Calculated properties

Mo2 O11 Ta2 (space group R-3m)
functional: r²SCAN+U
volume: 15.8 Å³ per atom

Li3Sb (space group Fm-3m), -1.6% uniaxial strain along [110]
functional: PBE
volume: 17.5 Å³ per atom
expt.: unstrained Li3Sb (Fm-3m): volume 17.75 Å³/atom (diffraction)